First-principles data

According to HSE12, Lu2C2N4O in C2/c has a computed band gap of 5.34 eV.
According to MGGAC, PtNi4Ti in F-43m (P = 10 GPa) has a computed band gap of 0.00 eV.
At the r²SCAN+rVV10 level, Hf2CO2 in P21/m shows a computed band gap of 0.00 eV.
At the HSE06+D3 level, CaTi2O4-type Cr2MgO4 shows a computed band gap of 4.01 eV. When Cr2MgO4 (Fd-3m) is measured, the band gap is 3.47 eV (nanostructure, UV-vis absorbance).
At the TASK level, Zn3BeS4 in R3m shows a computed band gap of 4.27 eV.
According to r²SCAN+rVV10, YLaI5 in P21/m has a computed band gap of 0.41 eV.
According to hybrid DFT (HSE06), NaCuMnTe3 in P21/m has a computed band gap of 0.00 eV.
According to OFR2, Be2C in Fm-3m has a computed band gap of 1.22 eV.
According to hybrid DFT (HSE06), SnMgPbTe3 in P3m1 has a computed band gap of 0.38 eV.
According to AM05, Nb4Pb2SrBa2O15 in P3m1 has a computed band gap of 2.79 eV.
At the DFT (r2SCAN) level, In7ZnSr2 in P-4m2 shows a computed band gap of 0.00 eV.
At the HSE06@PBE level, GeSi13 in Cm (under uniaxial strain of -0.8% in the [010] direction) shows a computed band gap of 1.05 eV.
According to M06-SX, ordered Cd0.4Zn0.6Se0.4Te0.6 in R3m has a computed band gap of 1.17 eV.
According to DFT (LDA), C40 VSi2 (biaxially strained by +1% in the (11-20) plane) has a computed band gap of 0.00 eV. Experimentally, unstrained VSi2 (P6222) has a band gap of 0 eV (a metal, no gap).
At the hybrid DFT (HSE06) level, InBrF in C2/m shows a computed band gap of 3.25 eV.
At the hybrid DFT (HSE06) level, CeCuOSe in P4/nmm shows a computed band gap of 2.54 eV.
According to v2-sregTM, RhIrCr6 in Pm-3 (biaxially strained by -2% in the (001) plane) has a computed band gap of 0.00 eV.
At the hybrid DFT (HSE06) level, PuGeF7 in P21 shows a computed band gap of 3.67 eV.
According to hybrid DFT (HSE06), CeNa2Rb3F9 in P-3m1 has a computed band gap of 3.26 eV.
According to BEEF-vdW, Ca2N2S in C2/c has a computed band gap of 0.00 eV.
According to DFT (r2SCAN), Mn12P7 in P-6 has a computed band gap of 0.00 eV.
According to DD-r²SCANH with spin-orbit coupling, InSi2P in P21/m has a computed band gap of 1.27 eV.
According to DFT (r2SCAN), Ba4Ge3O10 in P2/c has a computed band gap of 4.21 eV.
At the hybrid DFT (HSE06) level, Ta2Hf2CN3 in Cmmm (cell parameters taken from Hf2Zr2CN3) shows a computed band gap of 0.00 eV.
At the hybrid DFT (HSE06) level, Mn2BaCs3F9 in P-3m1 shows a computed band gap of 5.52 eV.
According to DFT (r2SCAN), PtAuS2 in P2/m has a computed band gap of 0.00 eV.
According to DFT (r2SCAN), RuRbO2 in Cmcm has a computed band gap of 1.54 eV.
At the DFT (r2SCAN) level, Fe3Al in Fm-3m (+2% biaxial strain in the (001) plane) shows a computed band gap of 0.00 eV. Experiment gives unstrained Fe3Al (Fm-3m) a band gap of 0 eV (metallic, no gap).
At the hybrid DFT (HSE06) level, a randomly mixed alloy of Ba4Nb0.75Ta1.25O9 in P63/m shows a computed band gap of 5.37 eV.
According to LAK, AlGa2PSb2 in I-4m2 (cell parameters taken from Ga2AlPAs2) has a computed band gap of 0.85 eV.
At the HSEsol+SOC level, TaSe2 in R-3m (+3.38% shear strain between [1-100] and [11-20]) shows a computed band gap of 0.00 eV. In experiments on unstrained TaSe2 (phase not stated), the band gap is 0 eV (a metal, no gap).
At the WC level, ZrVAg in P4/nmm (at 2.5 GPa) shows a computed band gap of 0.00 eV.